{"formula": "Er3CuSnS7", "sg": "P63", "xc": "r2SCAN with HSE06 band edges", "p type limit above valence band [eV]": 0.43, "n type limit below conduction band [eV]": 0.83}
{"formula": "monoclinic MnNaP2O7", "sg": "P21", "xc": "r2SCAN+U", "mean spins with what they induce (Mn) [μB]": 4}
{"formula": "rock-salt SrO", "case": "C incorporated on the O sublattice, at the chemical potential limit most favorable to the defect", "xc": "r2SCAN with HSE06 band edges", "remark": "further charges may be stable", "formation energy with Fermi level at valence band top (charge +4) [eV]": -4.57, "formation energy with Fermi level at valence band top (charge +3) [eV]": -2.25, "formation energy with Fermi level at valence band top (charge +1) [eV]": 1.39, "formation energy with Fermi level at valence band top (charge 0) [eV]": 3.16, "formation energy with Fermi level at valence band top (charge -1) [eV]": 6.53}
{"formula": "tetragonal Sr2Pd4As3Pb", "sg": "P-4m2", "case": "-0.75% (110) biaxial strain", "xc": "MS-B86bl", "remark": "doubtful", "energy relative to the unstrained cell [meV/atom]": 0.777}
{"formula": "orthorhombic Ni4Sc5Si6", "sg": "Immm", "case": "(0 1 3)-oriented surface, NM calculation", "xc": "DFT-PBEsol", "work function [eV]": 3.7}
{"formula": "rutile HfO2", "sg": "P42/mnm", "case": "Al on Hf's site", "xc": "r2SCAN with HSE06 band edges", "zero phonon line (electron capture at charge 0) [eV]": 4.72, "relaxation energy (electron capture at charge 0) [eV]": 1.40, "mean phonon energy (electron capture at charge 0) [meV]": 51, "lower bound on the Huang Rhys factor (electron capture at charge 0)": 27.6, "classical barrier to nonradiative capture (electron capture at charge 0) [eV]": 1.95, "emission peak if radiative (electron capture at charge 0) [eV]": 3.31}
{"formula": "hexagonal TiCsAt3", "sg": "P63/mmc", "xc": "r2SCAN+rVV10", "energy above hull [meV/atom]": 0.0, "density [g/cm³]": 6.42, "formation energy with spin-orbit coupling [eV/atom]": -0.932}
{"formula": "rock-salt ScN", "sg": "Fm-3m", "case": "+4.5% uniaxial strain along [111]", "xc": "WC", "remark": "without LO-TO splitting", "highest zone-center phonon [cm-1]": 290, "expt.": "ScN (Fm-3m): highest zone-centre phonon 340.7 cm⁻¹ (film, spectroscopic ellipsometry)"}